Simulation summary

## Mg3NbIr4 (Cmmm)
PBEsol+DMFT results
electronic specific heat coefficient C_el/T: 5.680 mJ/(mol K²)

## Mg2CrN3 (C2/c), using the Mg2WN3 cell parameters
PBEsol+DMFT results
electronic specific heat coefficient C_el/T: 50.082 mJ/(mol K²)

## TiPtSi (Pnma)
PBEsol+DMFT results
electronic specific heat coefficient C_el/T: 1.305 mJ/(mol K²)

## ZrTiZn (I4mm)
PBEsol+DMFT results
electronic specific heat coefficient C_el/T: 9.222 mJ/(mol K²)

## orthorhombic perovskite CaVO3, at p = 8 GPa
PBEsol+DMFT results
electronic specific heat coefficient C_el/T: 8.940 mJ/(mol K²)
experiment: CaVO3 (Pnma): Sommerfeld coefficient 9.25 mJ/(mol K²) (below 20 K, by heat-pulse calorimetry, on a polycrystal)

## TaVN2 (Pmma)
PBEsol+DMFT results
electronic specific heat coefficient C_el/T: 3.960 mJ/(mol K²)

## TiSnPt2S8 (P2/m)
PBEsol+DMFT results
electronic specific heat coefficient C_el/T: 3.95 mJ/(mol K²)

## ordered FeSn0.8Si0.2 (P4/mmm)
PBEsol+DMFT results
electronic specific heat coefficient C_el/T: 5.424 mJ/(mol K²)